DFT-PBEsol gives AgInS2 (silver indium sulfide) (R-3m, no. 166) an average DOS within approximately ±0.2 eV of the Fermi level of 0.193 states/eV per atom, an average v_F of 3.402 10⁵ m/s, a c11 of 132.2 GPa, a c12 of 62.64 GPa, a c13 of 62.91 GPa and a c33 of 109.7 GPa. Measurements on unstrained K (Im-3m) find a plasma energy of 3.9 eV. PBE+D3(BJ) gives body-centered cubic potassium (biaxially strained by -0.8% in the (110) plane) an average DOS within approximately ±0.2 eV of the Fermi level of 0.724 states/eV per atom, an average v_F of 8.375 10⁵ m/s, a Drude plasma energy ħω_p averaged over directions of 4.286 eV, a directionally averaged resistivity–mean free path product of 21.28 10⁻¹⁶ Ω m², an E_strained − E_unstrained of 0.240 meV/atom and a ⟨σ_∥⟩ (tension positive) of -0.061 GPa. DFT-PBE gives L12 trinickel silicide (+0.8% uniaxial deformation along [111]) (remark: doubtful) an average DOS within approximately ±0.2 eV of the Fermi level of 0.480 states/eV per atom. Experiment gives Mo (Im-3m) a product of resistivity and mean free path of 7.7 10⁻¹⁶ Ω m² (film, 295 K, by Fuchs' model, Fuchs-Sondheimer fit of resistivity against thickness). Experiment gives Mo (Im-3m) at ambient pressure a plasma energy of 7.2 eV (295 K, Drude fit). DFT-r2SCAN gives Mo (molybdenum) (at 2.5 GPa) an average DOS within approximately ±0.2 eV of the Fermi level of 0.563 states/eV per atom, an average v_F of 8.349 10⁵ m/s, a Drude plasma energy ħω_p averaged over directions of 8.764 eV and a directionally averaged resistivity–mean free path product of 6.171 10⁻¹⁶ Ω m². DFT-PBEsol gives Sc2GaC2 (I4/mmm, no. 139) an average DOS within approximately ±0.2 eV of the Fermi level of 0.412 states/eV per atom, an isotropic shear modulus μ (Hill approximation) of 92.55 GPa, a Young's modulus (Voigt–Reuss–Hill average) of 225.4 GPa, a c11 of 243.6 GPa, a c12 of 73.25 GPa and a c13 of 56.94 GPa. When Ta (Im-3m) at ambient pressure is measured, the C11 is 262 GPa (single crystal, 298 K). When Ta (bcc, Im-3m) at ambient pressure is measured, the shear modulus is 69.2 GPa (polycrystal, 298 K) and the C12 is 161 GPa (single crystal, 298 K). When Ta (body-centered cubic, Im-3m) at ambient pressure is measured, the Young's modulus is 186 GPa (298 K). DFT-PBEsol gives Ta (Im-3m) (at 4 GPa) an average DOS within approximately ±0.2 eV of the Fermi level of 1.279 states/eV per atom, an average v_F of 6.265 10⁵ m/s, an isotropic shear modulus μ (Hill approximation) of 72.31 GPa, a Young's modulus (Voigt–Reuss–Hill average) of 195.8 GPa, a c11 of 308.2 GPa and a c12 of 181.2 GPa. DFT (LDA) predicts that Ta2NbCN2 (Amm2, no. 38) has an average DOS within approximately ±0.2 eV of the Fermi level of 0.234 states/eV per atom. DFT (LDA) gives a 2D sheet of TiSSe (2L, parallel, top-layer S over bottom-layer Se) an average DOS within approximately ±0.2 eV of the Fermi level of 0.264 states/eV per atom. DFT-r2SCAN gives NbWMo2 (Cmmm) an average DOS within approximately ±0.2 eV of the Fermi level of 0.422 states/eV per atom, an average v_F of 7.437 10⁵ m/s, a Drude plasma energy ħω_p averaged over directions of 7.235 eV and a directionally averaged resistivity–mean free path product of 8.702 10⁻¹⁶ Ω m². DFT-PBE gives omega-titanium an average DOS within approximately ±0.2 eV of the Fermi level of 0.935 states/eV per atom and an average v_F of 2.308 10⁵ m/s. DFT-PBEsol gives MoNbSi (P3m1, no. 156) an average DOS within approximately ±0.2 eV of the Fermi level of 0.649 states/eV per atom, an average v_F of 5.457 10⁵ m/s, an isotropic shear modulus μ (Hill approximation) of 45.28 GPa, a Young's modulus (Voigt–Reuss–Hill average) of 125.4 GPa, a c11 of 241.8 GPa and a c12 of 111.4 GPa. PBE+D3(BJ) predicts that a 2D sheet of TlGaSeTe has an average DOS within approximately ±0.2 eV of the Fermi level of 0.083 states/eV per atom. PBE+rVV10L predicts that TiMoAlC (P-3m1, no. 164) (biaxially strained by +1% in the (0001) plane) has an average DOS within approximately ±0.2 eV of the Fermi level of 0.302 states/eV per atom. DFT-PBEsol gives ScAuGe (P63mc, no. 186) (at 2.5 GPa) (remark: doubtful) an average DOS within approximately ±0.2 eV of the Fermi level of 0.188 states/eV per atom. vdW-DF-cx predicts that the (001) face of CoPtNi (P2/m, no. 10) (6.4 Å slab) has an average DOS within approximately ±0.2 eV of the Fermi level of 1.338 states/eV per atom, a spin polarization near the Fermi level of -74.57 % and a largest single-site spin moment (m_max) of 1.910 Bohr magnetons. DFT-PBEsol gives CdPd (P-6m2, no. 187) an average DOS within approximately ±0.2 eV of the Fermi level of 0.410 states/eV per atom, an average v_F of 7.801 10⁵ m/s, a Drude plasma energy ħω_p averaged over directions of 6.673 eV, an ab-plane unscreened plasma frequency of 6.389 eV, a Drude ħω_p (c-axis component) of 7.208 eV and a directionally averaged resistivity–mean free path product of 9.818 10⁻¹⁶ Ω m². PBE+SOC gives HfZrCAs (P4/mmm, no. 123) an average DOS within approximately ±0.2 eV of the Fermi level of 0.324 states/eV per atom and an average v_F of 7.237 10⁵ m/s. DFT-PBEsol gives CsCl-type CaTl (Pm-3m, no. 221) an average DOS within approximately ±0.2 eV of the Fermi level of 0.474 states/eV per atom, an average v_F of 9.324 10⁵ m/s, an isotropic shear modulus μ (Hill approximation) of 21.85 GPa, a Young's modulus (Voigt–Reuss–Hill average) of 54.89 GPa, a c11 of 53.45 GPa and a c12 of 29.51 GPa. DFT-r2SCAN predicts that Ni3SnIn2 (P-6m2, no. 187) has an average DOS within approximately ±0.2 eV of the Fermi level of 0.494 states/eV per atom, a Drude plasma energy ħω_p averaged over directions of 4.868 eV, an ab-plane unscreened plasma frequency of 3.042 eV, a Drude ħω_p (c-axis component) of 7.251 eV, a directionally averaged resistivity–mean free path product of 13.12 10⁻¹⁶ Ω m² and an in-plane ρ_0 × λ (⊥ c) of 22.32 10⁻¹⁶ Ω m². PBE+D3(BJ) gives a 2D sheet of VS2 (vanadium disulfide) (180°-twisted bilayer, S-on-V stacking) an average DOS within approximately ±0.2 eV of the Fermi level of 0.379 states/eV per atom, a spin polarization near the Fermi level of -21.06 %, a largest single-site spin moment (m_max) of 0.809 Bohr magnetons and an interlayer binding energy of the bilayer of 0.544 J m⁻². DFT-PBE predicts that WCr7 (P2/m, no. 10) has an average DOS within approximately ±0.2 eV of the Fermi level of 0.711 states/eV per atom. DFT-r2SCAN predicts that PtSn4 (Ccce, no. 68) (-3% uniaxial deformation along [001]) has an average DOS within approximately ±0.2 eV of the Fermi level of 0.339 states/eV per atom. DFT (LDA) gives a 2D sheet of TaSSe an average DOS within approximately ±0.2 eV of the Fermi level of 0.809 states/eV per atom. DFT-r2SCAN predicts that Pb2Si (Fm-3m, no. 225) has an average DOS within approximately ±0.2 eV of the Fermi level of 0.436 states/eV per atom and an average v_F of 8.204 10⁵ m/s. DFT-PBEsol gives HfZr2TiN2 (Amm2) an average DOS within approximately ±0.2 eV of the Fermi level of 0.503 states/eV per atom. PBEsol+SOC gives ScGe (scandium monogermanide) (Cmcm, no. 63) an average DOS within approximately ±0.2 eV of the Fermi level of 0.499 states/eV per atom. DFT (LDA) gives TiAgAl2 (P-6m2, no. 187) an average DOS within approximately ±0.2 eV of the Fermi level of 0.469 states/eV per atom and an average v_F of 3.815 10⁵ m/s. DFT-PBE gives V2C (divanadium carbide) (P-3m1, no. 164) (constrained to the Ta2C lattice) an average DOS within approximately ±0.2 eV of the Fermi level of 0.936 states/eV per atom and an average v_F of 1.773 10⁵ m/s. DFT-r2SCAN predicts that LaAuGe (P63mc, no. 186) (remark: doubtful) has an average DOS within approximately ±0.2 eV of the Fermi level of 0.206 states/eV per atom. LDA (VWN) predicts that ScCu2 (I4/mmm) has an average DOS within approximately ±0.2 eV of the Fermi level of 0.388 states/eV per atom and an average v_F of 5.006 10⁵ m/s. DFT-r2SCAN gives TiSe2 (titanium diselenide) (I41/amd, no. 141) (remark: doubtful) an average DOS within approximately ±0.2 eV of the Fermi level of 0.222 states/eV per atom. Experimentally, unstrained NiSi2 (Fm-3m) has a plasma energy of 4.6 eV. DFT-r2SCAN gives NiSi2 (Fm-3m) (-2.25% uniaxial strain along [001], other dimensions held) an average DOS within approximately ±0.2 eV of the Fermi level of 0.265 states/eV per atom, an average v_F of 6.527 10⁵ m/s, a Drude plasma energy ħω_p averaged over directions of 5.297 eV, an ab-plane unscreened plasma frequency of 5.380 eV, a Drude ħω_p (c-axis component) of 5.128 eV and a directionally averaged resistivity–mean free path product of 14.12 10⁻¹⁶ Ω m².